Computed values

When intermetallic Fe2Ni2Ga in R-3m is calculated with HSE12s (remark: doubtful), the volume is 12.5 Å³/atom.
We ran non-SCC DFTB (tight binding) on SiO2 in P1 (-1% uniaxial strain along [100]) and found that its volume is 16.1 Å³/atom. In experiments on unstrained SiO2 (P1), the volume is 14.74 Å³/atom (diffraction).
When the strontium iron titanium oxide Sr6FeTi3O14 in P4mm is calculated with r2SCAN+U, the volume is 12.8 Å³/atom.
We ran r2SCAN meta-GGA on Cu2CdGeTeS3 in Cm and found that its volume is 21.8 Å³/atom.
When intermetallic Pd4Au3 in C2/m is calculated with EAM (force field), the volume is 15.7 Å³/atom.
We ran r2SCAN meta-GGA on the lanthanum cobalt silicide LaCo2Si in Cmcm and found that its volume is 17.1 Å³/atom.
When the manganese scandium sulfide Mn2Sc2S5 in C2/m is calculated with r2SCAN+rVV10, the volume is 19.4 Å³/atom.
When calcium metastannate (CaSnO3) in R-3 is calculated with MACE-MPA-0 (machine-learned potential), the volume is 13.9 Å³/atom. Experimentally, CaSnO3 (R-3) has a volume of 13.29 Å³/atom (diffraction).
We ran r2SCAN meta-GGA on the sodium zirconium nitride Na11Zr24N36 in P-31m and found that its volume is 13.2 Å³/atom.
We ran r2SCAN+rVV10 on Ba2Se3 in Cmc21 and found that its volume is 32.6 Å³/atom.
When the yttrium sulfide Y3S4 in Cmmm is calculated with r2SCAN meta-GGA, the volume is 24.0 Å³/atom.
We ran r2SCAN+rVV10 on TlCu3In6GeTe13 in R3 and found that its volume is 32.9 Å³/atom.
We ran r2SCAN meta-GGA on Ca3Ru4Si4 in I-43m and found that its volume is 18.5 Å³/atom.
We ran GFN1-xTB (tight binding) on intermetallic Pt8Bi in C2/m and found that its volume is 17.9 Å³/atom.
We ran DFT (PBEsol) on the rubidium calcium thorium selenide Rb2CaThSe4 in P2/m and found that its volume is 31.5 Å³/atom.
When C15b Laves phase MgCu4Sn (-2.25% [001] uniaxial strain) is calculated with DFT (PBEsol), the volume is 14.0 Å³/atom.
When intermetallic Ca2Au3Sn2 in R-3m is calculated with r2SCAN meta-GGA, the volume is 22.9 Å³/atom.
We ran r2SCAN+rVV10 on Tl2NpI4Br2 in C2/m and found that its volume is 39.0 Å³/atom.
When KCdPO4 in I-4 is calculated with optB88-vdW, the volume is 18.0 Å³/atom.
We ran HSE06 hybrid DFT on Tl2HgSiSe4 in I-42m (+3% biaxial strain in the (100) plane) and found that its volume is 29.1 Å³/atom.
When the rubidium mercury chloride RbHg3Cl7 in C2/m is calculated with r2SCAN+rVV10, the volume is 27.1 Å³/atom.
We ran r2SCAN meta-GGA on the strontium rhodium phosphide Sr3Rh2P in R-3c and found that its volume is 26.8 Å³/atom.
When the niobium ruthenium germanide NbRuGe in P-6m2 is calculated with DFT-LDA, the volume is 14.8 Å³/atom.
We ran SCAN on Y2SbTe in R-3m and found that its volume is 29.5 Å³/atom.